Cs4SiBr3 (space group P-42m) was studied in r2SCAN, where its formation energy from the elements equals -1.52 eV per atom.
Y3ScPt4 (space group P4/mmm) was studied in r2SCAN, where its formation energy from the elements equals -1.29 eV per atom.
Within SevenNet-0 (machine-learned potential), LaY4ScO9 (space group Cm) is found to have a formation energy from the elements of -3.48 eV per atom.
Within r2SCAN+rVV10, Ba4GeI4 (space group C2/m) is found to have a formation energy from the elements of -1.64 eV per atom.
Within SCAN+rVV10, CsZnAs (space group P63/mmc) is found to have a formation energy from the elements of -0.52 eV per atom.
VSi (space group P213) was studied in AM05, where its formation energy from the elements equals -0.56 eV per atom.
Within r2SCAN, Mg5PdGa4 (space group P4/mmm) is found to have a formation energy from the elements of -0.25 eV per atom.
Within r2SCAN+rVV10, SnC2N2Se2 (space group P-1) is found to have a formation energy from the elements of 0.23 eV per atom.
FePdSnGeS4 (space group P1) was studied in r2SCAN+rVV10, where its formation energy from the elements equals -0.34 eV per atom.
In3GaAlSb5 (space group Imm2) was studied in OFR2 (remark: doubtful: it includes the strain energy of another functional's geometry), where its formation energy from the elements equals -0.17 eV per atom.
Within SevenNet-l3i5+D3(BJ) (machine-learned potential), Rb2CaMgF6 (space group Fm-3m) is found to have a formation energy from the elements of -3.49 eV per atom.
Pu5Si3 (space group I4/mcm) was studied in r2SCAN, where its formation energy from the elements equals -0.59 eV per atom. When it is measured, the formation enthalpy is -416 kJ/mol, or -0.5389 eV/atom (polycrystal, 298 K, exchange reactions).
Within r2SCAN+rVV10, Ta6W5Ru (space group Immm) is found to have a formation energy from the elements of -0.19 eV per atom.
Within PBEsol+D3(BJ), CaC6 (space group R-3m) (remark: doubtful: it includes the strain energy of another functional's geometry) is found to have a formation energy from the elements of -0.09 eV per atom.
Re3S4Te2 (space group P3m1) was studied in HSE06+D3(BJ) (remark: doubtful: it includes the strain energy of another functional's geometry), where its formation energy from the elements equals -0.14 eV per atom.
Rb2Pd2NpTe4 (space group C2/m) was studied in r2SCAN+rVV10, where its formation energy from the elements equals -0.93 eV per atom.